First-principles data

Within r²SCAN, triclinic ZnBaSb2O5 in P-1, triclinic is found to have a volume of 18 Å³/atom. Within r²SCAN, tetragonal Al2GeS in I-42d, tetragonal (-1% biaxial strain parallel to (110)) is found to have an energy relative to the unstrained cell of 2.070 meV/atom and a mean in-plane stress, positive in tension of -1.528 GPa. rhombohedral Ti2ZrB6 in R-3m, rhombohedral was studied in HSE, where its lowest optical phonon at the zone centre (negative if imaginary) equals 296.8 cm⁻¹. trigonal HfSc2N3 in P-3m1, trigonal was studied in Eliashberg theory (on r2SCAN's linear response, with PBEsol's spin-orbit correction), where its product of λ and the phonons' mean square energy in r2SCAN, with any correction for spin-orbit coupling equals 861 meV² and its logarithmic mean energy of the phonons that couple in r2SCAN, with any correction for spin-orbit coupling equals 40.7 meV. hexagonal Ni5Si3 in P63/mcm, hexagonal was studied in r²SCAN, where its plasma frequency equals 3.59 eV, its rms Fermi velocity equals 3.84 ×10⁵ m/s, its resistivity times mean free path equals 16.7 ×10⁻¹⁶ Ω m², its lowest plasma frequency equals 3.13 eV, its highest plasma frequency equals 4.36 eV and its resistivity times mean free path along best axis equals 11.3 ×10⁻¹⁶ Ω m². Within LAK, CaBi2 in Cmcm is found to have a volume of 33 Å³/atom. As measured, it has a volume of 30.82 Å³/atom (diffraction). Within r2SCAN+rVV10, tetragonal Nb2HfTe2 in I4/mmm, tetragonal is found to have an elastic constant (C11) of 190 GPa, an elastic constant (C12) of 92.5 GPa, an elastic constant (C13) of 22.4 GPa, an elastic constant (C33) of 57.7 GPa, an elastic constant (C44) of 19.6 GPa and an elastic constant (C66) of 92.0 GPa. Within r²SCAN, hexagonal MoTa4S8 in P63/mmc, hexagonal is found to have an elastic constant (C11) of 230 GPa, an elastic constant (C12) of 64.4 GPa, an elastic constant (C13) of 44.8 GPa, an elastic constant (C33) of 152 GPa and an elastic constant (C44) of 64.5 GPa. hexagonal Sn6Ta6Sc in P6/mmm, hexagonal was studied in r²SCAN, where its reflectance (450 nm) equals 47 %, its reflectance (550 nm) equals 48 %, its reflectance (633 nm) equals 53 % and its reflectance (650 nm) equals 53 %. tetragonal Sc2Sr3O5Cl2 in I4/mmm, tetragonal was studied in r²SCAN, where its quadrupole coupling size (Cl) equals 2.28 MHz and its highest NQR line (Cl) equals 1.14 MHz. Within mBEEF, trigonal Ni2PdCo7 in P3m1, trigonal (remark: doubtful: it includes the strain energy of another functional's geometry) is found to have a formation energy of 0.0 eV/atom. Within r²SCAN, the (001) surface plane of orthorhombic AgPd4 in Immm, orthorhombic (film thickness 13.8 Å) is found to have a work function of 5.0 eV. tetragonal CaRb2P4O12 in I-4, tetragonal was studied in r2SCAN shifted to the HSE06 gap, where its onset of direct absorption at 1 per μm equals 8.37 eV, its calculated onset above band gap equals 0.75 eV, its onset of direct absorption at 10 per μm equals 9.20 eV, its direct absorption at 589 nm equals 0.00 per μm and its efficiency of an ideal solar cell 0.5 μm thick by direct absorption equals 0.0 %. Within r²SCAN, trigonal Tl6Ge2O7 in P-3, trigonal is found to have an energy above hull of 0.0 meV/atom, a cohesive energy of 3.90 eV/atom, a density of 7.04 g/cm³ and a formation energy with spin-orbit coupling of -1.167 eV/atom. Within r²SCAN, tetragonal Al2SbBi in I-42d, tetragonal is found to have a calculated band gap of 1.0 eV. Within r²SCAN, Fe6IrGe in P4/mmm is found to have an interband ε2 (3 eV) of 13 and an interband ε2 (5 eV) of 7.8. orthorhombic GaBr2 (gallium(II) bromide) in Pnna, orthorhombic was studied in r2SCAN+rVV10, where its nearest neighbours (Ga–Br) equals 2.34 Å. Within r2SCAN shifted to the HSE06 gap, monoclinic Ca2SrF7 in C2/m, monoclinic is found to have a refractive index at 589 nm (at 47° from a) of 1.45, a refractive index at 589 nm (along b) of 1.45 and a refractive index at 589 nm (at 43° from c) of 2.51. Within r2SCAN+rVV10, PdV2S6 in C2/m is found to have a bulk modulus of 49 GPa. Within r2SCAN+rVV10, monoclinic Tl2Po5 in C2/m, monoclinic is found to have a mean Bader basin volume (Tl) of 32.7 Å³ and a mean Bader basin volume (Po) of 39.1 Å³. C2/c Cu6Sn5(110) on Cmcm InI(111) was studied in r2SCAN+rVV10 (remark: this method failed a lab check: work of separation), where its work of separation equals 0.60 J/m². tetragonal Sr4P2O(101)/rhombohedral ZnGeO3(0001) was studied in r2SCAN+rVV10, where its work of separation equals 1.89 J/m², its shortest distance across equals 2.29 Å and its interface dipole equals -1.52 eV. orthorhombic AlLa2Ge3 in Imm2, orthorhombic was studied in r²SCAN, where its formation energy equals -0.8 eV/atom. anti-Ruddlesden–Popper Bi2Ca4O was studied in r²SCAN, where its lowest optical phonon at the zone centre (negative if imaginary) equals 53.23 cm⁻¹.